* tetragonal ZrS (P4/nmm): DFT (PBE) volume 18 Å³/atom [experiment: volume = 19.88 Å³/atom (diffraction)]
* tetragonal AuKCl2 (I4/mcm): r2SCAN+rVV10 ρ 4.79 g/cm3, energy relative to competing phases 54 meV/atom, energy of cohesion 3.13 eV atom⁻¹
* hexagonal Lu (P63/mmc): DFT (PBE) lowest optical phonon frequency at Γ (imaginary shown as negative) 68.97 1/cm
* tetragonal TiTl2OBr4 (P4mm): r2SCAN+rVV10 ΔHf -1.5 eV atom⁻¹
* wurtzite AlN, +2% (0001) biaxial strain: DFT (PBEsol) C13 100.9 GPa, C33 298.4 GPa, C44 117.7 GPa, ΔE vs. the undeformed cell 11.15 meV/atom, ⟨σ∥⟩ (tension positive) 8.325 GPa, Voigt-Reuss-Hill Poisson ratio ν_VRH 0.234 [experiment: unstrained AlN (P63mc): C13 = 100 GPa, C44 = 124.6 GPa (single crystal, ultrasonic pulse-echo), Poisson's ratio = 0.25 (ceramic, hot-pressed); unstrained AlN (wurtzite, P63mc): C33 = 395 GPa]
* orthorhombic Al3Ni5 (Cmmm): DFT (PBE) ΔHf -0.6 eV atom⁻¹
* Fe2IrTcO8 (P2): DFT (r2SCAN) net magnetization 0.5 μB/atom
* trigonal Cu2CeLiP2 (P-3m1): DFT (r2SCAN) ΔHf -0.9 eV atom⁻¹
* Cu3Fe5O12 (Im-3): r2SCAN+U (remark: the magnetic order is undecided) net magnetization 0.2 μB/atom
* B2 TiRu (Pm-3m): optB88-vdW calculated band gap Eg 0.0 eV [experiment: band gap = 0 eV (B2, a metal, no gap)]
* monoclinic V2HgO6 (C2/m): r2SCAN+rVV10 net magnetization 0.0 μB/atom
* Bi2Te3-type In2Te3 (R-3m), 2D form, number of layers: 3: PBE+D3(BJ) cleaving energy 0.5 J/m²